* CuY intermetallic (Pm-3m, no. 221): DFT-PBEsol dimensionless electron–phonon coupling λ_el-ph 0.378, electronic mean free path ℓ at 300 K 6.745 nm
* titanium nitride TiN: DFT-r2SCAN dimensionless electron–phonon coupling λ_el-ph 0.758, electronic mean free path ℓ at 300 K 3.720 nm
* rock-salt BHf (Fm-3m, no. 225): DFT-r2SCAN dimensionless electron–phonon coupling λ_el-ph 0.473, electronic mean free path ℓ at 300 K 8.047 nm
* NaPd intermetallic (Fd-3m, no. 227): DFT-r2SCAN (remark: doubtful) dimensionless electron–phonon coupling λ_el-ph 0.199, electronic mean free path ℓ at 300 K 14.13 nm
* C15 LuNi2: DFT-r2SCAN dimensionless electron–phonon coupling λ_el-ph 0.216, electronic mean free path ℓ at 300 K 7.311 nm
* bcc Rb: DFT-PBEsol dimensionless electron–phonon coupling λ_el-ph 0.165, electronic mean free path ℓ at 300 K 19.06 nm
* rock-salt SSc: DFT-r2SCAN dimensionless electron–phonon coupling λ_el-ph 0.911, electronic mean free path ℓ at 300 K 2.615 nm [observed: electron–phonon coupling constant = 0.61 (rocksalt, ceramic, by McMillan's formula, specific heat with McMillan formula)]
* L12 Pt3Sn (Pm-3m, no. 221), under 4 GPa pressure: DFT-PBEsol (remark: doubtful) dimensionless electron–phonon coupling λ_el-ph 0.247
* ε-NTi2, under uniaxial strain of +2.4% in the [110] direction: DFT-PBEsol dimensionless electron–phonon coupling λ_el-ph 0.352, electronic mean free path ℓ at 300 K 5.791 nm
* NaCl-type SY: DFT-PBEsol (remark: doubtful) dimensionless electron–phonon coupling λ_el-ph 0.602
* rhombohedral Sb (R-3m, no. 166), (10-10)-plane biaxial strain: -2.25%, cell clamped out of plane: DFT-PBEsol (remark: doubtful) dimensionless electron–phonon coupling λ_el-ph 0.245, electronic mean free path ℓ at 300 K 23.08 nm
* bcc Li, relaxed from I-43d: DFT-PBEsol dimensionless electron–phonon coupling λ_el-ph 0.456, electronic mean free path ℓ at 300 K 11.48 nm [observed: Li (phase not stated): electron–phonon coupling constant = 0.25 (point-contact (transport-like) lambda, free-electron model, point-contact spectroscopy)]
* PdIn (Pm-3m): DFT-PBEsol dimensionless electron–phonon coupling λ_el-ph 0.551, electronic mean free path ℓ at 300 K 7.848 nm
* Pt: DFT-PBEsol dimensionless electron–phonon coupling λ_el-ph 0.547, electronic mean free path ℓ at 300 K 5.815 nm [observed: electron–phonon coupling constant = 0.6 (empirical, from tunnelling, Tc and specific heat)]
* TaWTiRu intermetallic (F-43m, no. 216), with the lattice vectors of TaWMoRu: DFT-r2SCAN dimensionless electron–phonon coupling λ_el-ph 0.264, electronic mean free path ℓ at 300 K 12.63 nm
* rock-salt HfN (Fm-3m), -2.4% biaxial strain in the (110) plane: DFT-PBEsol dimensionless electron–phonon coupling λ_el-ph 0.678, electronic mean free path ℓ at 300 K 6.735 nm
* B2 CoAl (Pm-3m), at 15 GPa: DFT-r2SCAN dimensionless electron–phonon coupling λ_el-ph 0.052, electronic mean free path ℓ at 300 K 99.24 nm
* fluorite-type PtSn2 (Fm-3m, no. 225): DFT-PBEsol dimensionless electron–phonon coupling λ_el-ph 0.337, electronic mean free path ℓ at 300 K 13.69 nm
* nickel silicide Ni3Si (Pm-3m, no. 221): DFT-r2SCAN (remark: doubtful) dimensionless electron–phonon coupling λ_el-ph 0.125, electronic mean free path ℓ at 300 K 9.311 nm